Computed values

MgS2Se3Zn4 (R3m, rhombohedral) by HSE06 → calculated band-gap energy 2.71 eV
hcp Ir (P63/mmc), +2.4% biaxial strain in the (11-20) plane by PET-OMat-S (machine-learned potential) → frequency of the lowest Γ-point optical mode (negative values denote imaginary frequencies) 90.87 1/cm
HfPd2Pt (I4/mmm, tetragonal) by r2SCAN → V/N 16.0 Å^3/atom
Zr9VO20 (P1) by HSE06 → magnetic moment per atom 0.03 Bohr magnetons per atom
Gd2Ti2O7(100) (Fd-3m)/Lu2O3(100) (Ia-3) interface by r2SCAN+rVV10 → work of separation W_sep 1.41 J m-2, minimum distance across the interface d_min 1.89 Å, interfacial dipole energy -0.0880 eV
Pd3Rh (Pmmn, orthorhombic) by HSEsol → density of states within about 0.2 eV of the Fermi energy 0.502 states/eV per atom, degree of spin polarisation around E_F -69.79 %, highest spin moment of any atom 1.663 Bohr magnetons
CoN3Sr3 (P63/m, hexagonal), calculated at 600 K by r2SCAN → frequency at 50% cumulative lattice thermal conductivity for 100 nm grains 63 1/cm, frequency at 90% cumulative lattice thermal conductivity for 100 nm grains 141 1/cm
SrFeCmRuO6 (Pc) by r2SCAN+U → total magnetic moment 0.00 μB per formula unit
In2OSc6 (P4/mmm, tetragonal) by r2SCAN → ρ_calc 4.76 g/cm^3, E_compound − E_competing phases 6 meV per atom, cohesive energy E_c 4.59 eV per atom, DOS at the Fermi level 0.55 per eV per atom
pyrochlore Lu2O7Sn2 by HSEsol → calculated E_g^dir 4.53 eV, ρ_calc 8.70 g/cm^3, E_compound − E_competing phases -25 meV per atom
Zr3SnO (Cmcm) by the Boltzmann equation for a metal (r2SCAN, scaled by Ziman's formula, with PBEsol's spin-orbit correction) → phonon contribution to the resistivity at 77 K from Ziman's formula with the r2SCAN functional and any spin-orbit coupling (SOC) correction 11.33 micro-ohm cm
Bi2S3 (C2/m, monoclinic) by r2SCAN + spin-orbit coupling (remark: The undoped crystal's own electrons and holes change the coefficient by 10 μV/K or more up to 10¹⁹ per cm³ at 600 K and up to 10²⁰ at 900 K, and the second set's often at heavier doping and lower temperature too. Those values, of which some even have their sign reversed, hang on the gap, and on giving electrons and holes the same relaxation time. r2SCAN usually makes a gap too narrow. HSE06 gives these bands a gap of 0.62 eV) → conductivity-to-relaxation-time ratio (undoped, most conductive direction, 300 K) 0.0011 ×10¹⁸ per Ω m s, conductivity-to-relaxation-time ratio (undoped, most conductive direction, 600 K) 0.15 ×10¹⁸ per Ω m s, conductivity-to-relaxation-time ratio (undoped, most conductive direction, 900 K) 1.0 ×10¹⁸ per Ω m s, undoped conductivity-to-relaxation-time ratio in the second most conductive principal direction at 300 K 0.00056 ×10¹⁸ per Ω m s, undoped conductivity-to-relaxation-time ratio in the second most conductive principal direction at 600 K 0.073 ×10¹⁸ per Ω m s, undoped conductivity-to-relaxation-time ratio in the second most conductive principal direction at 900 K 0.48 ×10¹⁸ per Ω m s
AgCuGaY (F-43m, cubic) by r2SCAN → V/N 18.0 Å^3/atom
LiCuBe6Al (I41md) by r2SCAN → magnetic moment per atom 0.00 Bohr magnetons per atom
Ti2Rh (Fd-3m) by HSE06 (remark: without LO-TO splitting) → highest optical phonon frequency at Γ 469 1/cm
matlockite-type BaClF (P4/nmm) by r2SCAN+D3 → unit-cell edge length a 4.383 Å, c lattice constant 7.209 Å; vs experiment: a = 4.394, c = 7.225 Å (diffraction)